Zr4CP2N in No. 164 | DFT (r2SCAN) | absorptive part of the interband relative permittivity at 0.5 eV 26 | absorptive part of the interband relative permittivity at 0.75 eV 16 | absorptive part of the interband relative permittivity at 1 eV 23 | absorptive part of the interband relative permittivity at 1.25 eV 25 | absorptive part of the interband relative permittivity at 1.5 eV 23 | absorptive part of the interband relative permittivity at 2 eV 15
HfFeRhIn in No. 216, on the lattice of HfFeRhAl | r2SCAN-L | net magnetization 0.00 μ_B/atom
W(110) deposited on rock salt-structured MgO(001) | r2SCAN+rVV10 with HSE06 band edges | electron barrier height 3.25 eV
MnPd6Au2 in No. 12 | DFT (r2SCAN) | bulk modulus B0 168 GPa
Ta3Pt4 in No. 139, (110) surface | DFT (r2SCAN) | vacuum work function 4.84 eV
V5Mo2Cr2 in P-1 | DFT (r2SCAN) | principal EFG component Vzz at the Mo site -2.70 ×10²¹ V/m² | EFG asymmetry (Mo) 0.25 | Mo quadrupolar coupling constant CQ (absolute value) 1.44 MHz | position of the highest-frequency peak in the molybdenum NQR spectrum 0.426 MHz | principal EFG component Vzz at the Cr site -0.38 ×10²¹ V/m² | EFG asymmetry (Cr) 0.68
ordered ScSi1.5Ge0.5 in No. 166 | hybrid DFT (HSE06) (remark: without LO-TO splitting) | maximum zone-center phonon frequency (no LO-TO splitting) 422 1/cm
CaNi3Ge2 in No. 194 | DFT (r2SCAN) | absorptive part of the interband relative permittivity at 3 eV 8.4 | absorptive part of the interband relative permittivity at 5 eV 7.0
TaIr3(110)/B6P(01-12) Schottky contact | r2SCAN+rVV10 with HSE06 band edges (remark: this method failed a lab check: a barrier's change between two metals on one substrate) | electron barrier height 1.44 eV | hole barrier height 1.76 eV
BiSeI in Pnma, on the r2SCAN+rVV10 structure | QSGW with the vertex | theoretical smallest direct gap 2.46 eV [experiment: BiSeI (Pnma): smallest direct gap = 1.39 eV (film, room-temperature photoluminescence peak)]
KFe2S2 in I4/mmm | r2SCAN+rVV10 | enthalpy of formation -0.64 eV per atom
ScGaAu2O6 in P2/m | DFT-PBEsol | average volume per atom 12.1 A^3/atom
film of RbErO2(0001) on ScVO4(100) | r2SCAN+rVV10 | work of separation 0.519 J m-2 | minimum atom–atom distance between film and substrate 2.98 Å | interfacial dipole shift -3.46 eV
Mn2FeGe3 in No. 65, neutral Ge_Fe center, 36-atom cell | DFT (r2SCAN) | mean density of states in a window of roughly ±0.4 eV centred on EF 0.469 states/eV per atom | spin polarisation near the Fermi level 0.69 % | net spin magnetisation per cell 35.78 Bohr magnetons | largest atomic spin magnetic moment 2.611 Bohr magnetons
film of Pb(111) on MnPS3(001) | r2SCAN+rVV10 | minimum atom–atom distance between film and substrate 3.51 Å | interfacial dipole shift -0.489 eV
MgPd2Ga in No. 63 | DFT (r2SCAN) | R at λ = 450 nm 36 % | R at λ = 550 nm 53 % | R at λ = 633 nm 73 % | R at λ = 650 nm 76 %
Co6NiP4 in No. 187 | DFT (r2SCAN) | elastic stiffness constant C11 379 GPa | elastic stiffness constant C12 174 GPa | elastic stiffness constant C13 169 GPa | elastic stiffness constant C33 317 GPa | elastic stiffness constant C44 96.7 GPa
ZrSe3 in P21/m, electrons | r2SCAN+SOC (remark: The undoped crystal's own electrons and holes change the coefficient by 10 μV/K or more up to 10¹⁸ per cm³ at 600 K and up to 10¹⁹ at 900 K, and the second set's often at heavier doping and lower temperature too. Those values hang on the gap, and on giving electrons and holes the same relaxation time. r2SCAN usually makes a gap too narrow. HSE06 gives these bands a gap of 0.93 eV) | Seebeck coefficient S at room temperature and doping concentration 1e+18 cm⁻³ -568 uV/K | Seebeck coefficient S at room temperature and doping concentration 1e+19 cm⁻³ -371 uV/K | Seebeck coefficient S at room temperature and doping concentration 1e+20 cm⁻³ -184 uV/K | Seebeck coefficient S at room temperature and doping concentration 1e+21 cm⁻³ -45 uV/K
NbV2Co9 in No. 123 | DFT (r2SCAN) | plasma energy 3.57 eV | rms Fermi velocity ⟨v_F²⟩^(1/2) 3.13 ×10⁵ m/s | λ × ρ0 13.8 ×10⁻¹⁶ Ω m² | min. plasma freq. 2.67 eV | max. plasma freq. 3.95 eV | resistivity–mean free path product along the best axis 10.9 ×10⁻¹⁶ Ω m²
barium metasilicate in No. 166 | DFT (r2SCAN) | large-polaron binding energy for holes 324 meV | electron polaron binding energy (Fröhlich model) 151 meV
MgFe7Co24 in Pm-3m | DFT (r2SCAN) | shear modulus G 62 GPa | Young's modulus E 167 GPa
D019 lanthanum trialuminide | DFT (r2SCAN) | Drude plasma energy 3.5 eV | Fermi-surface rms of the electron group velocity 0.55 ×10⁶ m/s | logarithmic average phonon frequency ω_log 22 meV | coupling-weighted RMS phonon energy 26 meV | λ⟨ω²⟩ 190 meV² | median phonon energy weighted by α²F(ω)/ω 24 meV
Na3Ca2PaSe6 in No. 12 | r2SCAN+rVV10 shifted to the HSE06 gap | refractive index n (λ → ∞) 2.27 | ε_inf 5.14 | index of refraction at 589 nm 2.41 | long-wavelength birefringence 0.071 | refractive-index anisotropy at 589 nm 0.091 | Abbe's number 11
film of BaSe(100) on Li2AgSb(100) | r2SCAN+rVV10 | work of separation 0.834 J m-2 | minimum atom–atom distance between film and substrate 2.75 Å | interfacial dipole shift -1.15 eV